PBEsol run on Ba3Mg2As4 [C2/m], at 4.5 GPa finished: V/N = 26.3 Å^3/atom
r²SCAN run on Y6P3TeSe2 [C2/m, No. 12] finished: V/N = 24.3 Å^3/atom
LAK run on rutile-type iridium oxide, -3% uniaxial strain along [001] finished: V/N = 10.9 Å^3/atom; vs measured: unstrained IrO2 (P42/mnm): volume 10.68 Å³/atom (diffraction)
vdW-DF3-opt2 run on InGa2Al3As6 [P3m1, No. 156] finished: V/N = 24.1 Å^3/atom
r²SCAN+rVV10 run on RbOsCl6 [R-3m] finished: V/N = 26.8 Å^3/atom
r²SCAN run on Zr4RuPd [P4/mmm, No. 123] finished: V/N = 19.5 Å^3/atom
r²SCAN+D3(BJ) run on C16H4Cl4P4 [P-1, No. 2], at 1.5 GPa finished: V/N = 13.2 Å^3/atom
r²SCAN run on Tb4Rh7Sb6 [Im-3m, No. 229] finished: V/N = 19.7 Å^3/atom
r²SCAN+rVV10 run on BaAgBiTe3 [P21/m] finished: V/N = 34.1 Å^3/atom
LAK run on BeMnS2 [I-42d] finished: V/N = 18.1 Å^3/atom
r²SCAN run on rutile-type PdF2 [P42/mnm], started as rutile finished: V/N = 13.5 Å^3/atom; vs measured: volume 13.64 Å³/atom (diffraction)
r²SCAN+rVV10 run on ThPo2Br2 [C2/m] finished: V/N = 35.7 Å^3/atom